First-principles data

monoclinic NaSr2AcTe2Se2 (space group P2/m, #10), +3% strain applied along the [010] axis / DFT (r2SCAN) / wavenumber of the lowest-lying optical phonon at the Brillouin zone centre (negative if imaginary) 43.62 1/cm / mean clamped-ion dielectric constant 5.245 / zero-frequency electronic refractive index (directional average) 2.290
cubic KLi4Cu3Cl12 (space group Im-3, #204) / DFT (r2SCAN) / enthalpy of formation -1.36 eV/atom
PrCo2P2 (space group I4/mmm) / DFT (r2SCAN) / 5d-projected local density of states at the Fermi level per eV per praseodymium atom 0.49 / 3d-projected local density of states at the Fermi level per eV per cobalt atom 0.55 / 3p-projected local density of states at the Fermi level per eV per phosphorus atom 0.26
hexagonal SrAgSb (space group P-6m2, #187) / PET-MAD-S 1.6 (machine-learned potential) / stiffness matrix element C44 22.00 GPa / isotropic Poisson ratio (VRH) 0.233 / longitudinal wave speed cL in a polycrystal 3.622 km/s / vt (polycrystal) 2.139 km/s / Debye temperature ΘD from the average sound velocity 230.2 K; vs experiment: SrAgSb (P63/mmc): longitudinal speed of sound 3.803 km/s (polycrystal, 295 K, ultrasonic pulse), transverse speed of sound 2.236 km/s (polycrystal, 295 K, ultrasonic pulse), Debye temperature 243 K (polycrystal, from elastic constants, from room-temperature ultrasonic sound velocities)